DFT results

Task: estimate the r2SCANh result for BaMn2P2 (I4/mmm).
Answer: Debye temperature θD 319 K
When it is measured, the Debye temperature is 348 K (ThCr2Si2-type tetragonal, single crystal, calorimetric, low-temperature heat capacity).